Computed values

r²SCAN+rVV10 predicts that Tl4PbTe3 (R-3m) has a computed band gap of 0.3 eV. Experiment gives Tl4PbTe3 (tetragonal, I4/mcm) a band gap of 0.19 eV (single crystal, ellipsometry / UV-vis diffuse reflectance).
hybrid DFT (HSE06) predicts that HgBe4Te5 (mercury beryllium telluride) (I-4) has a computed band gap of 2.5 eV.
PBEsol with the coupling to phonons predicts that ZrCuGeAs (P4/nmm) has a Sommerfeld coefficient γ of 1.42 mJ/(mol K²).
DFT (r2SCAN) gives Y5CdAs4 (yttrium cadmium arsenide) (I4/m) a net magnetic moment of 0.0 μB per atom.
hybrid DFT (HSE06) gives RaAgSeF (Cmme) a computed least direct gap of 2.91 eV, a density of 6.99 g/cm³ and an energy above competing phases of 30 meV/atom.
DFT (r2SCAN) gives EuNbO4 (europium niobium oxide) (I41/a) a density of 6.64 g/cm³, an energy above competing phases of -88 meV/atom and a cohesive energy of 6.48 eV/atom.
DFT (r2SCAN) gives RuCuAl2 (Fm-3m) a net magnetic moment of 0.0 μB per atom.
PET-OMat, quasi-harmonic to first order, on a structure that the potential relaxed and DFT didn't predicts that PaNi2 (Fd-3m) has a mean linear thermal expansion at 300 K by a learned potential of 16.6 10⁻⁶/K, a mean linear thermal expansion from 300 to 1000 K by a learned potential of 17.0 10⁻⁶/K, a mean Grüneisen parameter at 300 K by a learned potential of 2.86, a thermal pressure coefficient at 300 K by a learned potential of 7.56 MPa/K, a thermal expansion along a at 300 K by a learned potential of 16.6 10⁻⁶/K and a thermal expansion along b at 300 K by a learned potential of 16.6 10⁻⁶/K.
DFT (PBE) predicts that Al (Fm-3m) has a volume of 16 Å³ per atom. In experiments on it, the volume is 16.41 Å³/atom (diffraction).
r²SCAN+rVV10 predicts that Li2ZrPtSb2 (lithium zirconium platinum antimonide) (P-4m2) has a density of 7.14 g/cm³, a cohesive energy of 4.20 eV/atom and a states at Fermi level of 0.09 per eV per atom.
r²SCAN+rVV10 gives Na2Ni3As3 (sodium nickel arsenide) (P-6m2) a computed band gap of 0.0 eV.
hybrid DFT (HSE06) predicts that NaMnMoN3 (Cc) has a largest atomic moment of 3.93 μB, a magnetisation of 0.00 T and a lead of parallel spins over the best other order of -64 meV per magnetic atom.